crystal, space group, system, theory, remark, result, experiment
U-Pt-Ga compound UPtGa5, No. 123, -, r²SCAN, -, elastic constant (C11) 201 GPa; elastic constant (C12) 41.4 GPa; elastic constant (C13) 65.6 GPa; elastic constant (C33) 205 GPa; elastic constant (C44) 67.7 GPa; elastic constant (C66) 48.5 GPa, -
orthorhombic RuB2, -, -, r²SCAN + spin-orbit coupling, "The undoped crystal's own electrons and holes change the coefficient by 10 μV/K or more up to 10²¹ per cm³ at 300 K, up to 10²¹ at 600 K and up to 10²¹ at 900 K, and the second set's often at heavier doping and lower temperature too. Those values, of which some even have their sign reversed, hang on the overlap, and on giving electrons and holes the same relaxation time. r2SCAN can close a real gap. HSE06 gives these bands no gap", undoped Seebeck coefficient with scattering by density of states (300 K) 10 μV/K; undoped Seebeck coefficient with scattering by density of states (600 K) 17 μV/K; undoped Seebeck coefficient with scattering by density of states (900 K) 20 μV/K, -
SrCO3, No. 11, -, r²SCAN, -, bulk over shear modulus 2.18; longitudinal sound speed 5.24 km/s; transverse sound speed 2.79 km/s; mean sound speed 3.12 km/s; Debye temperature 392 K; minimum lattice thermal conductivity 1.1 W/(m K), "SrCO3 (Pnma): longitudinal speed of sound = 5.3 km/s (isotropic average from Brillouin elastic constants), transverse speed of sound = 2.8 km/s (isotropic average from Brillouin elastic constants)"
CrBaAsO6, No. 149, -, r²SCAN+U, -, mean electron effective mass 16.00 electron masses, -
monoclinic SiP2O7, -, T/K = 600, r²SCAN, -, lattice thermal conductivity (a) 5.7 W/(m K); lattice thermal conductivity (b) 3.8 W/(m K); lattice thermal conductivity (c) 5.4 W/(m K), -
PdAl2, Fm-3m, at 300 K, r²SCAN, "metallic, and in good metals electrons carry most of the heat; the lattice part leaves out scattering by electrons, so may be too high", electronic thermal conductivity by Wiedemann Franz at 300 K 120 W/(m K); lattice thermal conductivity 12 W/(m K); isotopically pure lattice thermal conductivity 12 W/(m K); lattice thermal conductivity in 100 nm grains 7.3 W/(m K); lattice thermal diffusivity 5.4 mm²/s; isochoric heat capacity 2.21 MJ/(m³ K); heat capacity weighted anharmonic linewidth percent of frequency 1.3, -
Sr4ON, No. 10, -, r²SCAN, -, net magnetic moment 0.00 μB per atom, -
Fr2ZrW3O12, C2, "interstitial O, in the growth that favours it most", r²SCAN with HSE06 band edges, -, formation energy with Fermi level at valence band top (charge +3) -1.66 eV; formation energy with Fermi level at valence band top (charge +2) -0.65 eV; formation energy with Fermi level at valence band top (charge +1) 0.79 eV; formation energy with Fermi level at valence band top (charge 0) 2.37 eV; formation energy with Fermi level at valence band top (charge -2) 7.42 eV, -
Er-Hg-Ga compound Er2Hg3Ga, No. 156, (10-12) facet, r²SCAN, -, surface energy 0.96 J/m², -
Tl2Cu3(AsF6)F6, R-3m, -, r²SCAN+U+rVV10, -, "sizes of spin moments (with spin-orbit coupling, Cu) 0.54 μB; net spin moment (with spin-orbit coupling) 2.00 μB per formula unit", -
AsS2, No. 4, -, r²SCAN+rVV10, -, shear modulus 12 GPa; Young's modulus 30 GPa, -
Ca-Mg-Sn compound CaMgSn5, No. 65, -, r²SCAN, -, width of hyperbolic range 0.00 eV; mean interband ε2 from 800 to 2500 nm 58, -